Entropy at 300 K, by material and method

β-SiC
- calculated, PBEsol: 17.1 J/(K mol SiC)
- calculated, PBE: 17.26 J/(K mol SiC)
- calculated, PET-OMAD-S (machine-learned potential): 17.32 J/(K mol SiC)
- calculated, r2SCAN: 16.07 J/(K mol SiC)
- expt.: 17 J/(mol K) (standard entropy, 298.15 K, evaluated compilation)
- expt.: 16.5 J/(mol K) (standard entropy, cubic, 298 K)
- expt.: 16.61 J/(mol K) (standard entropy, β, cubic, 298 K)
- expt.: 3.97 cal/(mol K) (standard entropy, cubic, 298 K)

NiAs-type NiBi (P63/mmc)
- calculated, PBEsol: 82.84 J/(K mol NiBi)
- expt.: 88.3 J/(mol K) (standard entropy, hexagonal, 298 K)

GaF3 (R-3c)
- calculated, PET-OMAD-S (machine-learned potential): 88.16 J/(K mol GaF3)
- calculated, PBEsol: 86.96 J/(K mol GaF3)
- expt.: 96 J/(mol K) (standard entropy, 298.15 K)

rock-salt YN (Fm-3m)
- calculated, PET-OMAD-S (machine-learned potential): 42.86 J/(K mol YN)
- calculated, PBEsol: 41.92 J/(K mol YN)
- expt.: 37.7 J/(mol K) (standard entropy, 298 K)

rock-salt TaC (Fm-3m)
- calculated, LDA: 41.22 J/(K mol TaC)
- calculated, PBE: 43.24 J/(K mol TaC)
- calculated, PBEsol: 40.78 J/(K mol TaC)
- calculated, PET-OMAD-S (machine-learned potential): 46.72 J/(K mol TaC)
- expt.: 10.1 cal/(mol K) (standard entropy, 298 K, S298 - S0, without zero-point entropy)
- expt.: 10.11 cal/(mol K) (standard entropy, 298 K)
- expt.: 10.13 cal/(mol K) (standard entropy, NaCl type, 298 K)

zinc-blende GaAs (F-43m)
- calculated, PBEsol: 66.08 J/(K mol GaAs)
- calculated, PET-OMAD-S (machine-learned potential): 67.52 J/(K mol GaAs)
- calculated, r2SCAN: 64.26 J/(K mol GaAs)
- expt.: 63 J/(mol K) (standard entropy, zincblende, 298 K)
- expt.: 64.2 J/(mol K) (standard entropy, 298 K)
- expt.: 15.34 cal/(mol K) (standard entropy, single crystal, 298 K)
- expt.: 15.35 cal/(mol K) (standard entropy, 298 K)

rock-salt ThN (Fm-3m)
- calculated, r2SCAN: 58.86 J/(K mol ThN)
- calculated, PBEsol: 57 J/(K mol ThN)
- expt.: 56.1 J/(mol K) (standard entropy, 298.15 K)

HgSO4 (Pmn21)
- calculated, PET-OMAD-S (machine-learned potential): 142.6 J/(K mol HgSO4)
- calculated, PBEsol: 142.6 J/(K mol HgSO4)
- calculated, r2SCAN: 138.5 J/(K mol HgSO4)
- expt.: 140 J/(mol K) (standard entropy, 298 K)